Ti4AlSb2 (I4/mcm) / r2SCAN / B_0 86 GPa
PtMnTe4 (P2/m) / rVV10 (remark: not the ground state) / B_0 41 GPa
ordered Mg0.25Zn0.75Se (P-43m) / HSE06 / B_0 59 GPa
Cd2Hg3Zn3S8 (P3m1) / Stillinger-Weber (force field) / B_0 80 GPa
Hg7Se5Te2 (R3m) / Stillinger-Weber (force field) / B_0 48 GPa
CsY2Ru6Ge4As2 (I4/mmm) / r2SCAN / B_0 79 GPa
TiPt12In3 (Im-3m) / r2SCAN / B_0 226 GPa
BaRhAl9 (P6_3/mmc) / r2SCAN / B_0 76 GPa
Ti3NbC2As2 (P3m1) / r2SCAN / B_0 189 GPa
Sc7V2Te2 (Imm2) / PET-OMat-S (machine-learned potential) / B_0 62 GPa
YB2C2 (P4/mbm) / r2SCAN / B_0 185 GPa [measured: bulk modulus 116 GPa (polycrystal)]
LaZn2Al (Cmcm) / r2SCAN / B_0 70 GPa
Mg2Ir5AlB2 (P4/mbm) / r2SCAN / B_0 234 GPa
Y4AgGa12 (Im-3m) / r2SCAN / B_0 80 GPa
HfSbTe (P4/nmm) / r2SCAN / B_0 82 GPa
CaF2-type NiSi2 / r2SCAN / B_0 162 GPa
K2CoPt2S4 (C2/m) / r2SCAN+U / B_0 30 GPa
Ti5MoAl2 (Amm2) / r2SCAN / B_0 130 GPa
Ta3NbC (C2/m) / r2SCAN / B_0 218 GPa
ordered Rb1.5Na0.5BeF4 (P-3m1) / r2SCAN / B_0 37 GPa
In2SbTe (P4/mmm) / r2SCAN+rVV10 / B_0 55 GPa
InPS (Pnma) / r2SCAN+rVV10 / B_0 34 GPa
LaRh6SiAs3 (P-6m2) / r2SCAN / B_0 195 GPa
Sc3RhInGa2Ge2 (Amm2) / r2SCAN / B_0 106 GPa
Y3Co7Cu2 (R-3m) / r2SCAN / B_0 121 GPa
ZnS (P6_3mc) / r2SCAN / B_0 78 GPa [measured: ZnS (zincblende, F-43m): bulk modulus 77 GPa (low-temperature limit)]
ordered Y2Al0.5Ga0.5Si2 (C2/m) / HSE06 / B_0 89 GPa
La3Rh2Ir7 (R-3m) / r2SCAN / B_0 196 GPa
Ca2TiVO6 (C2/m) / r2SCAN+U / B_0 190 GPa
Cs3ZnH5 (I4/mcm) / r2SCAN / B_0 14 GPa
YMg2Pt4Al (R-3m) / r2SCAN / B_0 122 GPa
Ca3W2N6 (I4/mmm) / r2SCAN / B_0 153 GPa